First-principles data

Task: estimate the r2SCAN result for Y2NiAg3 intermetallic [Pmm2].
Answer: volume 20.9 Å³ per atom

Task: estimate the r2SCAN result for CLaMo2Si2 [P4/mmm] (uniaxially strained by +2.4% along [110]).
Answer: volume 16.6 Å³ per atom

Task: estimate the r2SCAN result for Y2Ir3Al intermetallic [R-3m].
Answer: volume 17.8 Å³ per atom

Task: estimate the r2SCAN result for magnesium cadmium mercury telluride (MgCd2HgTe4) [P3m1] (P3m1 ordering, 40% unlike pairs).
Answer: volume 35.0 Å³ per atom

Task: estimate the SevenNet-l3i5 (machine-learned potential) result for Co3NiPt4 intermetallic [P1].
Answer: volume 13.4 Å³ per atom

Task: estimate the PBEsol result for CrRu2 [P63/mmc].
Answer: volume 12.8 Å³ per atom

Task: estimate the r2SCAN+SOC result for yttrium scandium indium telluride (YSc2In3Te6) [C2/m].
Answer: volume 31.9 Å³ per atom

Task: estimate the MS-PBEl result for MoCl3 [Pm-3m].
Answer: volume 27.6 Å³ per atom
As measured, MoCl3 (C2/c) has a volume of 22.32 Å³/atom (diffraction).

Q: What does r2SCAN give for La2AgCu intermetallic [Fm-3m]?
A: The volume is 26.1 Å³ per atom.

Q: What does r2SCAN give for scandium zirconium gallium carbide (Sc2ZrGaC) [P4/mmm]?
A: The volume is 17.8 Å³ per atom.

Task: estimate the r2SCAN result for La2MnIr3 intermetallic [R-3m].
Answer: volume 19.1 Å³ per atom

Task: estimate the r2SCAN result for InScO2 [C2/m].
Answer: volume 15.3 Å³ per atom